{"formula": "PuAuKS3", "sg": "Cmcm", "xc": "HSE06", "computed band gap E_g [eV]": 1.43}
{"formula": "Cs2Mg(SeO3)2", "sg": "R-3m", "xc": "r2SCAN", "shortest Se–O bond length [Å]": 1.71, "shortest Mg–O bond length [Å]": 2.17, "shortest Cs–O bond length [Å]": 3.18}
{"formula": "WC-type MoP", "case": "shear strain of +1.2% between the [11-20] and [0001] directions", "xc": "GW (G₀W₀@PBEsol)", "computed band gap E_g [eV]": 0.00, "measured": "unstrained MoP (P-6m2): band gap 0 eV (a metal, no gap)"}
{"formula": "ZnMg2O3", "sg": "P2_1/m", "xc": "PBEsol", "computed band gap E_g [eV]": 3.03}
{"formula": "BaAs2O6", "sg": "C2/c", "case": "holes in the valence band", "xc": "r2SCAN with spin–orbit coupling", "thermopower S with 1e+18 carriers/cm³ at 900 K [μV K⁻¹]": 764, "thermopower S with 1e+19 carriers/cm³ at 900 K [μV K⁻¹]": 565, "thermopower S with 1e+20 carriers/cm³ at 900 K [μV K⁻¹]": 367, "thermopower S with 1e+21 carriers/cm³ at 900 K [μV K⁻¹]": 168}
{"formula": "Bi4CsTe6", "sg": "C2/m", "xc": "HSE06", "CBM effective mass [mₑ]": 0.24}
{"formula": "Hf3Ir2In3", "sg": "P-62m", "xc": "r2SCAN", "imaginary part of the interband dielectric function at 3 eV": 16, "imaginary part of the interband dielectric function at 5 eV": 13}
{"formula": "RbSnTe3", "sg": "P-1", "xc": "an optimally tuned hybrid with spin-orbit coupling", "computed band gap E_g [eV]": 1.53}
{"formula": "MnNaSb", "sg": "P4/nmm", "xc": "HSE06", "computed band gap E_g [eV]": 1.31}
{"formula": "Ba3CrHf2O9", "sg": "C2/m", "xc": "r2SCAN+U", "antiferromagnetic transition temperature [K]": 15, "T_ord (mean field) [K]": 27, "θ_CW [K]": -25, "width of the magnon spectrum [meV]": 7.2, "max. magnon speed [km s⁻¹]": 4.9, "lowest magnon velocity [km s⁻¹]": 0.98}
{"formula": "La4O4SeS2", "sg": "Amm2", "xc": "Boltzmann equation in r2SCAN", "coherence fraction κ_C/(κ_P + κ_C) at 300 K from r2SCAN BTE calculations [%]": 3.02, "κ_L,max/κ_L,min at 300 K (r2SCAN, BTE)": 2.07, "κ_lat along the lowest-conductivity axis (T = 300 K, BTE, r²SCAN) [W/m-K]": 3.87, "mean fractional phonon linewidth ⟨Γ/ω⟩ at T = 300 K from r²SCAN [%]": 1.7, "r²SCAN-calculated mean κ_ph at 300 K [W/m-K]": 6.28}
{"formula": "ZnAuCa4", "sg": "P4/mmm", "xc": "PBEsol", "formation energy from the elements [eV atom⁻¹]": -0.35}